Calculated properties

Measurements on Ni2SnZr (Fm-3m) find a volume of 15.45 Å³/atom (diffraction). At the DFT (PBEsol) level, full-Heusler Ni2SnZr (compare: mixture) shows a volume calculated with the PBEsol functional of 15.10 A^3/atom and an energy of formation ΔEf (GGA-PBEsol) of -0.549 eV per atom.

According to DFT (r2SCAN), SrZrTeO6 (space group P312) (at 600 K) has a third-order anharmonic force in classically sampled thermal configurations as a percent of the harmonic force of 20, a percent 4-phonon contribution to τ⁻¹ of heat-carrying phonons of 11 and a wave-like tunneling share of κL in percent of 11.

At the DFT (r2SCAN) level, tetragonal HfPtSr (space group P4/nmm) shows a bare Drude plasma energy of 3.42 eV, a smallest eigenvalue of the unscreened plasma frequency tensor of 1.53 eV, a lowest bulk plasmon energy of 12.07 eV, a solar absorptance of an opaque sample of 55 %, a visible transmittance T_vis at a film thickness of 10 nm of 33 % and a hyperbolic bandwidth of 0.00 eV.

At the EV93 level, Li2YScSe4 (space group P2/m) shows a harmonic average of the effective mass of holes over crystal directions of 0.656 m_e.